DFT results

TiCo2Sn (P4/mmm), +1% biaxial strain in the (001) plane by GGA-PBEsol (remark: without LO-TO splitting) → highest zone-center phonon 275 cm-1
amorphous Al66Y34 oxide by r²SCAN+rVV10 (remark: a learned potential made the glass) → density 3.94 g/cm³
amorphous Sb23Ag15Ge14Te48 by r²SCAN with HSE06's shift (remark: a learned potential made the glass; this method failed a lab check: Tauc gap, between like materials) → calculated Tauc gap 0.443 eV
PdSeO₃ (C2/m), Cl on the O site (Cl_O), site multiplicity 4, Wyckoff letter i, coordinates 0.11, 0, 0.87 by r²SCAN+rVV10 with HSE06 band edges (remark: further charges may be stable) → emission width at 300 K (hole capture at charge 0) 0.32 eV
Ru3As7P5 (P1), +1% uniaxial strain along [010] by PBE0 → calculated band gap 2.02 eV
Ni₂FeSbO₆ (R3) by PBE0 → magnetic moment 0.50 μB/atom
Si₂BP (I4̄2d) by r²SCAN → energy above hull 38 meV/atom, cohesive energy 4.93 eV/atom, density 2.67 g/cm³
Y₅CTe₅ (C2/m) by r²SCAN+rVV10 → states at the Fermi level 0.26 per eV per atom
Sr₃Co₂TaO₉ (C2) by r²SCAN+U shifted to the HSE06 gap → calculated onset above band gap 0.03 eV, onset of direct absorption at 10 per μm 1.42 eV, direct absorption at 589 nm 22 per μm, efficiency of an ideal solar cell 0.5 μm thick by direct absorption 31.8 %
YIrAl₂ (Cmcm) by r²SCAN → states at the Fermi level per eV per atom of its element (Y 4d) 0.81, states at the Fermi level per eV per atom of its element (Ir 5d) 0.39, states at the Fermi level per eV per atom of its element (Al 3p) 0.46
Ba3ScGa2O8 (C2/m) by r²SCAN → field gradient Vzz (Sc) 2.53 ×10²¹ V/m², field gradient's asymmetry (Sc) 0.82, quadrupole coupling size (Sc) 13.4 MHz, highest NQR line (Sc) 2.67 MHz, field gradient Vzz (Ga) -2.27 ×10²¹ V/m², field gradient's asymmetry (Ga) 0.07
Zn₂P₂S₇ (C2) by GW (G0W0@r²SCAN) → calculated least direct gap 4.06 eV, quasiparticle weight at valence top 0.77, quasiparticle weight at conduction bottom 0.79, calculated band gap with spin-orbit coupling 3.92 eV, calculated least direct gap with spin-orbit coupling 4.06 eV
Rb₂K₂Sb₂O₅ (Cm) by r²SCAN → electron mass (at 21° from the normal to the ab plane) 1.3 m_e, electron mass (along b) 1.5 m_e, electron mass (at 14° from [10−1]) 2.0 m_e
Mg₂MoO₄(SeO₃) (P2₁) by r²SCAN → electron effective mass 15.00 m_e
AlAs2GaN4 (I-4), on the lattice of AlIn2GaN4 by revTPSS → density of states within about 0.2 eV of the Fermi level 0.251 states/eV per atom
Mg₂AuGaSe₄ (I4̄2m) by PET-OMat-S+D3(BJ) (machine-learned potential) → lowest optical phonon at the zone centre (negative if imaginary) 14.23 cm⁻¹
Chevrel-phase DyMo₆S₈ by r²SCAN → permittivity at 633 nm (ε1) 22, permittivity at 633 nm (ε2) 13
2H-WSe₂, Sn on the W site (Sn_W) by r²SCAN+rVV10 with HSE06 band edges → transition level above valence band (+1/0) 0.10 eV, transition level below conduction band (+1/0) 1.40 eV, transition level above valence band (0/-1) 0.55 eV, transition level below conduction band (0/-1) 0.95 eV, transition level above valence band (-1/-2) 1.05 eV, transition level below conduction band (-1/-2) 0.45 eV
Li₂RhCl₆ (P2₁/c) by r²SCAN → energy above hull 50 meV/atom, cohesive energy 3.09 eV/atom, density 2.80 g/cm³
Ta₂Ir₂InSb (I4̄2d) by r²SCAN → gap slope with pressure 0.7 meV/GPa, calculated gap slope with log volume -0.13 eV, calculated least direct gap slope with log volume -0.13 eV, hydrostatic bulk modulus 195 GPa
Cu2ZnSnSe4 (I-42m) by optB88-vdW → volume 23.9 Å³/atom [measured: volume = 22.93 Å³/atom (diffraction)]
GaYN₂ (P3̄m1) by LDA (remark: doubtful: it includes the strain energy of another functional's geometry) → formation energy -1.29 eV/atom
K₂Mg(SO₄)₂·6H₂O (P2₁/c) by r²SCAN → rms displacement along one axis at 298 K (K) 0.166 Å, rms displacement along one axis at 298 K (Mg) 0.122 Å, rms displacement along one axis at 298 K (H) 0.185 Å, rms displacement along one axis at 298 K (S) 0.125 Å, rms displacement along one axis at 298 K (O) 0.157 Å
Ca3Cu2Ge2P4 (P-3m1) by r²SCAN+rVV10 → sunlight absorbed by an opaque piece 62 %, daylight through a 10 nm film 28 %, width of hyperbolic range 0.00 eV, mean interband ε2 from 800 to 2500 nm 1.2
ZrZn₂Si (P4/mmm) by HSE → volume 15.9 Å³/atom
VCo₂Al (P4/mmm) by r²SCAN → magnetic moment 0.50 μB/atom [measured: VCo2Al (Fm-3m): net moment = 0.487 μB/atom]
Sc₃WN₅ (C2/c) by r²SCAN → density 6.11 g/cm³, cohesive energy 6.38 eV/atom
ScFeCo₄ (F4̄3m) by r²SCAN → mean Bader basin volume (Sc) 9.9 Å³, mean Bader basin volume (Fe) 13.5 Å³, mean Bader basin volume (Co) 13.1 Å³
ScCu2Zn2Ga2 (C2/m) by r²SCAN → elastic constant (C11) 168 GPa, elastic constant (C12) 73.7 GPa, elastic constant (C13) 69.8 GPa, elastic constant (C22) 157 GPa, elastic constant (C23) 73.7 GPa, elastic constant (C33) 118 GPa
C15 NpIr₂ by r²SCAN → calculated band gap 0.00 eV [measured: band gap = 0 eV (a metal, no gap)]
C10H6N4O4 (Fmmm), at 0.5 GPa by rVV10 (remark: without LO-TO splitting) → highest zone-center phonon 3132 cm-1
Mg₃SeS₂ (Immm), N on the Se site (N_Se) by r²SCAN with HSE06 band edges (remark: further charges may be stable) → zero phonon line (electron capture at charge 0) 2.62 eV, relaxation energy (electron capture at charge 0) 1.09 eV, mean phonon energy (electron capture at charge 0) 33 meV, lower bound on the Huang Rhys factor (electron capture at charge 0) 33.1, classical barrier to nonradiative capture (electron capture at charge 0) 0.54 eV, emission peak if radiative (electron capture at charge 0) 1.53 eV